DFT results

Crystal  Space group  System  observed  Theory  Remark  Result
orthorhombic HfSiO4 (hafnium(IV) silicate)  Cmmm, No. 65  +1.2% biaxial strain in the (010) plane  -  LDA  -  theoretical smallest direct gap 1.552 eV
hexagonal BN(0001)/single-layer ZrS2  -  -  -  r²SCAN+rVV10  an idealized interface; this method failed its lab check  ion-relaxed inverse interfacial capacitance C_i⁻¹ 7.0 m²/F; added EOT (electronic + ionic response) 2.4 Å
trigonal Ba2La3Ti2Nb2O15  P-3c1, No. 165  -  -  r²SCAN+DMFT at 600 K  -  magnetic-ion PDOS normalized to the total DOS at the poorer DMFT gap edge (0 when the gap is absent or determined by a wide band) 0.00 %
PtSe2(0001) on a ZnSiAs2(110) substrate  -  -  -  r²SCAN+rVV10 with HSE06 band edges  this method failed a lab check: a barrier's change between two metals on one substrate  Schottky barrier Φ_n 1.15 eV; Schottky barrier Φ_p 0.54 eV
ZrMo2(111)/Sr3P2O8(0001)  -  -  -  r²SCAN+rVV10  this method failed a lab check: work of separation  W_sep 1.47 J/m2
tetragonal Sc2ZrRh5B2  P4/mbm, No. 127  -  -  r2SCAN  -  atomic volume 14.1 Å³ per atom
orthorhombic Nb3V  Cmcm, No. 63  -3% uniaxial strain along [001], other dimensions held  -  r2SCAN  -  mean nearest-neighbour distance 2.689 Å; minimum first-shell distance around V 2.663 Å; maximum distance from V to its first-shell neighbors 3.311 Å
rutile germanium(IV) oxide  -  temperature: 300  GeO2 (P42/mnm): thermal conductivity = 52.9 W/(m K) (film, 1100 nm, along c, 300 K, time-domain thermoreflectance)  PBEsol  -  lattice thermal conductivity along the most conductive direction at room temperature from the Boltzmann transport equation with PBEsol 55.30 W m-1 K-1; average lattice thermal conductivity of the isotopically pure crystal at room temperature (BTE, PBEsol) 43.37 W m-1 K-1; relative contribution of four-phonon processes to the scattering of heat-carrying modes at room temperature, from the Boltzmann transport equation with the PBEsol functional 3.2 %; phonon mean free path at 50% cumulative lattice thermal conductivity at room temperature (BTE, PBEsol) 55.8 nm; a-axis lattice thermal conductivity at room temperature (BTE, PBEsol) 34.06 W m-1 K-1; b-axis lattice thermal conductivity κ_lat at room temperature (PBEsol, phonon BTE) 34.06 W m-1 K-1
CaMg2N2  P-3m1  Ca vacancy  -  r²SCAN with HSE06 band edges  further charges may be stable  zero-phonon energy for electron capture at a centre of charge -1 2.55 eV; Franck–Condon shift for electron capture at charge -1 0.52 eV; average phonon energy ⟨ħω⟩ for electron trapping at a defect of charge -1 55 meV; lower-bound Huang-Rhys factor for capture of an electron by the defect with charge -1 9.5; configuration-coordinate crossing-point barrier for electron capture by the -1 charge state 1.95 eV; emission peak energy for radiative electron capture in charge state -1 2.02 eV
C15 LaPt2  -  -  band gap = 0 eV (a metal, no gap)  HSE06  -  theoretical bandgap energy 0.00 eV
monoclinic C12H10O2S2  P21/c, No. 14  -  -  r²SCAN+rVV10  -  S 3p orbital occupancy per atom 3.7; band center ε_3p − E_VBM of occupied S states -2.96 eV
Mg2GaAsN4  Pmn21  -  -  r2SCAN  -  κ_L along a at room temperature (BTE, r2SCAN) 66.88 W m-1 K-1; b-axis lattice thermal conductivity at room temperature from the Boltzmann transport equation with r2SCAN 45.71 W m-1 K-1; lattice thermal conductivity along [001] at room temperature obtained by solving the BTE with r2SCAN force constants 65.05 W m-1 K-1; Λ at κ_cum/κ_L = 0.5 (r2SCAN phonon BTE, 300 K) 283.5 nm; lattice contribution to the thermal conductivity at room temperature (directional average, single isotope per element, r2SCAN + BTE) 61.33 W m-1 K-1; Γ_4ph/Γ_total of heat-carrying phonons at room temperature (r2SCAN, BTE) 2.0 %
orthorhombic FrPd2Sb  Pmmn, No. 59  -  -  r²SCAN+rVV10  -  average Bader charge of Fr 0.72 e; average Bader charge of Pd -0.41 e; average Bader charge of Sb 0.10 e
monoclinic CuNbCO5  C2/c, No. 15  -  -  r²SCAN+rVV10  -  theoretical bandgap energy 1.16 eV
hexagonal Y3RhIr2In3  P-62m, No. 189  -  -  r2SCAN  -  bulk modulus B 115 GPa
cubic Sr2AuCu  Fm-3m, No. 225  -  -  vdW-DF-cx  without LO-TO splitting  highest-frequency Γ mode without LO–TO splitting 140 cm^-1